DFT results

PBEsol predicts that HgMgSeTe (Pmm2) (remark: without LO-TO splitting) has a highest zone-center phonon frequency of 272 cm⁻¹.
r2SCAN predicts that MgAlBO4 (I-4) has a density of 2.94 g/cm³. Experimentally, MgAlBO4 (sinhalite, Pnma) has a density of 3.48 g/cm³ (single crystal, natural gem, some iron).
DD-RSH-CAM with spin-orbit coupling gives Li7Mg2Ga7O16 (P2/m) a theoretical band gap of 7.26 eV.
r2SCAN+rVV10 gives LiAgBr2 (I-42d) a theoretical band gap of 2.84 eV.
r2SCAN+U gives Co4F15 (P2/m) (remark: the magnetic order is undecided) a largest atomic moment of 3.11 μB, a magnetisation of 0.00 T and a lead of parallel spins over the best other order of -31 meV per magnetic atom.
r2SCAN gives Na2CuF4 (P21/c) a density of 3.67 g/cm³, an energy above competing phases of -16 meV/atom and a cohesive energy of 3.88 eV/atom.
r2SCAN+rVV10 predicts that Li4LuAs2 (R-3m) has a net magnetic moment of 0.00 μB per atom.
PET-OMAD-S (machine-learned potential) gives SnSiO4 (I41/amd) a bulk modulus of 202 GPa.
HSEsol gives Cu2MgSe2 (P-3m1) a theoretical band gap of 1.56 eV.
r2SCAN predicts that Nb2AuC (P63/mmc) has a net magnetic moment of 0.00 μB per atom.
PBEsol gives L12 Pt3Y (Pm-3m) a density of states within about 0.2 eV of the Fermi level of 0.685 states/eV per atom, a mean Fermi velocity of 4.065 10⁵ m/s, a Drude plasma energy (mean over directions) of 4.993 eV and a resistivity times mean free path, ρλ (mean over directions) of 10.21 10⁻¹⁶ Ω m².
PBE predicts that USbS (P4/nmm) has a density of 9.29 g/cm³, an energy above competing phases of 19 meV/atom, a cohesive energy of 4.92 eV/atom and a states at Fermi level of 1.51 per eV per atom.
LDA gives NiAsSe (P2_13) a volume of 15.7 Å³ per atom. Measurements on it find a volume of 16.66 Å³/atom (diffraction).
r2SCAN gives CaCuGa3 (I4mm) a formation energy of -0.43 eV per atom.
PBEsol predicts that In2GaN3 (I4/mmm) has an elastic constant C33 of 290.0 GPa, an elastic constant C44 of 134.9 GPa, a Poisson's ratio (Hill average) of 0.253, a longitudinal speed of sound in a polycrystal of 6.390 km/s, a transverse speed of sound in a polycrystal of 3.676 km/s and an elastic Debye temperature of 537.1 K.
r2SCAN predicts that RbCuF4 (Pmmn) has a largest atomic moment of 1.10 μB, a magnetisation of 0.00 T and a lead of parallel spins over the best other order of -209 meV per magnetic atom.